DFT results

Crystal; Symmetry; System; observed; Theory; Result
K₃NaW₂O₈; P3̄m1, no. 164; -; -; r²SCAN; ΔEf -2.36 eV atom⁻¹
AgMnF₃; I4/mcm, no. 140; -; -; r2SCAN+U; "volumetric mass density 5.43 g cm⁻³; E_hull (compound itself excluded from the hull) 32 meV per atom"
Tl2TeCl6; P21/c; -; -; DD-r2SCANH with spin-orbit coupling; theoretical bandgap 3.83 eV
RhSn₂; I4/mcm, no. 140; -; volume = 19.37 Å³/atom (diffraction); r²SCAN; mean atomic volume 19.7 Å3/atom
Na2Au3; Immm; (100) surface, 7.1 Å film; -; PBE; DOS near EF (about ±0.2 eV) 0.375 states/eV per atom
Cu(AsF₆)F; Imma, no. 74; -; -; PBE; "volumetric mass density 3.14 g cm⁻³; E_hull (compound itself excluded from the hull) -15 meV per atom; cohesion energy 3.51 eV atom⁻¹"
MnO₂; Pbcn, no. 60; -; -; r²SCAN; E_hull (compound itself excluded from the hull) 15 meV per atom
NaTa2Se6; C2/m; -; -; r²SCAN; "volumetric mass density 6.32 g cm⁻³; cohesion energy 4.44 eV atom⁻¹; N(EF) 0.17 per eV per atom"
CrSBr; F4̄3m, no. 216; -; -; r2SCAN+rVV10; "mh* along the heaviest direction 4.78 m₀; VB1–VB2 splitting at the VBM 0.06 eV; minimum energy separation to the next conduction band for states near the CBM 0.42 eV; minimum VB1–VB2 splitting over states near the VBM 0.00 eV"
NiCo₂O₆; P3̄1m, no. 162; double counting: following, kelvin: 600; -; PBEsol+DMFT at 600 K, paramagnetic; "charge gap of the paramagnetic DMFT solution 0.0 eV; ratio of the DMFT effective mass to the band mass 2.5; γ per formula unit (DMFT) 34.8 mJ/(mol K²); largest screened local moment along one axis from paramagnetic DMFT 0.8 Bohr magnetons; largest DMFT instantaneous local moment m_inst along the spin quantisation axis 1.57 Bohr magnetons"
tetragonal BaO₂; -; +4.5% shear, axes [110] and [001]; -; PBEsol; wavenumber of the lowest-lying optical phonon at the Brillouin zone centre (negative if imaginary) 162.5 cm-1
YGaAl₂N₄; P3m1, no. 156; -; -; LDA; wavenumber of the lowest-lying optical phonon at the Brillouin zone centre (negative if imaginary) 63.24 cm-1
zinc-blende AlAs; -; ε_[111] = +0.5%, uniaxial; -; PET-OMat-S (machine-learned potential); "strain energy Es 0.237 meV per atom; uniaxial stress (tension positive) 0.628 GPa"
K3Co(OH)6; R-3c; -; -; r2SCAN+rVV10; mean atomic volume 10.6 Å3/atom
NO₃I; P2₁, no. 4; -; -; HSE06; theoretical bandgap 2.89 eV
high-temperature Na₂Ti₃Cl₈; -; -; volume = 24.20 Å³/atom (diffraction); PBE; mean atomic volume 23.5 Å3/atom
KAg₂TaS₄; I4̄2m, no. 121; -; -; the Wannier-Mott model (on r2SCAN's masses and permittivity); "excitonic binding energy EB from the Mott–Wannier model 0.094 eV; exciton radius in the hydrogenic Wannier-Mott model 12.3 Å"
NiBe2; P6422; -; -; r²SCAN; net magnetic moment μ 0.00 μB per atom
BaCu₃InS₄; Ama2, no. 40; -; -; HSE06; ΔEf -0.92 eV atom⁻¹
NaBi; P4/mmm; -; -; r²SCAN; mean atomic volume 28.2 Å3/atom
Ca₃CdO₄; Pm3̄m, no. 221; -; -; PBEsol; "Hill shear modulus 73.51 GPa; isotropic Young's modulus in the Voigt–Reuss–Hill (VRH) scheme 183.5 GPa; highest phonon frequency at q = 0 for the cell used in the calculation 378.9 cm-1; mixing energy relative to CdO and CaO in the Fm3̄m structure -13.23 meV per atom; ν_VRH 0.248; longitudinal sound velocity vl (polycrystalline) 6.918 km s⁻¹"
CuPtSbS₂(130) surface; Cmc2₁, no. 36; -; -; r²SCAN; specific surface energy 0.60 J/m²
KPdAgAs₂; Cmcm, no. 63; -; -; r2SCAN+rVV10; ΔEf -0.30 eV atom⁻¹
AlBP₂; P4̄m2, no. 115; ε_biax = -0.75% in the (110) plane; -; LDA; wavenumber of the lowest-lying optical phonon at the Brillouin zone centre (negative if imaginary) 186.6 cm-1
cubic SrCl₂; -; ε_[111] = -3%, uniaxial; unstrained SrCl2 (Fm-3m): volume = 28.30 Å³/atom (diffraction); PET-OMat-S (machine-learned potential); mean atomic volume 28.9 Å3/atom
Ca2Pd4Zn3Al3; P6/mmm; -; -; r2SCAN+rVV10; ΔEf -0.66 eV atom⁻¹
Ba₂Pt; Fm3̄m, no. 225; -; -; r2SCAN+rVV10; mean atomic volume 36.5 Å3/atom
HfZrO₄; P4̄m2, no. 115; neutral Zr vacancy, 24-atom supercell; -; PBE; "net spin magnetization integrated over the cell 4 Bohr magnetons; highest spin magnetic moment among all atomic sites 0.574 Bohr magnetons"
FeOF; Pmn2₁, no. 31; start: r²SCAN; -; DFT (r2SCAN); band gap of the r2SCAN starting point for G0W0 1.82 eV
Mn₃F₈; C2/m, no. 12; -; -; r2SCAN+U; "volumetric mass density 3.56 g cm⁻³; E_hull (compound itself excluded from the hull) 17 meV per atom"
Tl(IO₃)₃; R3̄, no. 148; -; -; r2SCAN+rVV10; "volumetric mass density 6.13 g cm⁻³; E_hull (compound itself excluded from the hull) -28 meV per atom; cohesion energy 2.93 eV atom⁻¹"
Pt₃Si; Pnma, no. 62; -; density = 17.19 g/cm³ (β, CFe3 type); r²SCAN; "volumetric mass density 17.16 g cm⁻³; cohesion energy 5.96 eV atom⁻¹; N(EF) 0.23 per eV per atom"